DFT results

Cu3Au-type ZrPt3 ((001) biaxial strain, ε = -1.5%) was studied in HSE06 hybrid DFT, where its N(E) within ~0.2 eV of E_F equals 0.097 states/eV per atom, its strain energy E_s equals 8.484 meV/atom and its average in-plane normal stress (+ tensile, − compressive) equals -5.871 GPa.

the cerium iron hydride Ce2Fe17H3 in R-3m, rhombohedral was studied in r2SCAN meta-GGA, where its calculated E_gap equals 0.00 eV.

CoAu2SnIn intermetallic in P3m1, trigonal (antiferromagnetic order between adjacent (10-11) planes) was studied in DFT (PBEsol), where its D_calc equals 12.20 g/cc and its average nearest-neighbour interatomic distance equals 2.655 Å.

A neutral O vacancy in αII-vanadyl phosphate (Wyckoff position 2c at (0.25, 0.25, 0.67), O-rich limit) was studied in r2SCAN+rVV10, where its E_form equals 3.58 eV.

Within r2SCAN+SOC, holes in rhombohedral tin telluride (remark: The undoped crystal's own electrons and holes change the coefficient by 10 μV/K or more up to 10¹⁸ per cm³ at 300 K, up to 10¹⁹ at 600 K and up to 10²⁰ at 900 K, and the second set's often at heavier doping and lower temperature too. Those values hang on the gap, and on giving electrons and holes the same relaxation time. r2SCAN usually makes a gap too narrow. HSE06 gives these bands a gap of 0.23 eV) is found to have a Seebeck coefficient α for a doping density of 1e+20/cm³ at 600 K of 154 uV/K and a Seebeck coefficient α for a doping density of 1e+21/cm³ at 600 K of 69 uV/K.

tetragonal Ba2YCu3O6 in P4/mmm (at 300 K) was studied in r2SCAN meta-GGA, where its κ-weighted median phonon group velocity for transport along the most conductive direction equals 2.0 km/s and its median phonon lifetime (heat-carrying modes, κ_max direction) equals 4.9 ps.

the lanthanum rhodium germanide La2RhGe in Amm2, orthorhombic was studied in PET-OMat-S (machine-learned potential), where its bulk modulus B equals 66 GPa.

Tl2TeI6 in P21/c (on the r2SCAN+rVV10 structure) was studied in B3LYP (remark: it relaxed far from the starting structure), where its calculated E_g^dir equals 2.56 eV. When it is measured, the optical gap is 1.47 eV (optical).

Within r2SCAN meta-GGA, Y3Rh2IrIn3 intermetallic in P-62m, hexagonal is found to have a bulk modulus B of 110 GPa.

Within HSE03, NiAs-type SnCu in P6_3/mmc, hexagonal ((10-10) biaxial strain, ε = -1.2%) (remark: without LO-TO splitting) is found to have an ω_max(Γ) of 237 cm-1.

Within r2SCAN meta-GGA, Ti3O3N2 in Cmcm, orthorhombic is found to have a r2SCAN band gap at 300 K of 1.62 eV.

Mn substituting for Cu in W2CoPt4Cu in Pmmm (1 in 4) was studied in r2SCAN meta-GGA, where its N(E) within ~0.4 eV of E_F equals 0.928 states/eV per atom, its spin polarization near the Fermi level equals 6.94 % and its max. atomic spin moment m_s equals 3.152 Bohr magnetons.

the (311) α-polonium surface (7.0-Å-thick slab) was studied in HSE06 hybrid DFT, where its N(E) within ~0.2 eV of E_F equals 0.528 states/eV per atom.

Within r2SCAN meta-GGA, Ta7Ni intermetallic in I4/mmm, tetragonal (fixed V7Ni cell) is found to have a N(E) within ~0.2 eV of E_F of 0.556 states/eV per atom.

Within r2SCAN meta-GGA, the calcium platinum oxide CaPt3O4 in Pm-3n, cubic is found to have an enthalpy of formation of -1.24 eV/atom.

ZrNF in P21/c (at 300 K) was studied in r2SCAN meta-GGA, where its 50% thermal conductivity accumulation frequency equals 102 cm-1 and its 90% thermal conductivity accumulation frequency equals 515 cm-1.